L12 AuCu3 (Pm-3m, no. 221) was studied in DFT-r2SCAN, where its bulk elastic modulus equals 161 GPa. When it is measured, the bulk modulus is 152 GPa.
BaCsO20Rb5Si8 (P1, no. 1) was studied in DFT-r2SCAN, where its bulk elastic modulus equals 34 GPa.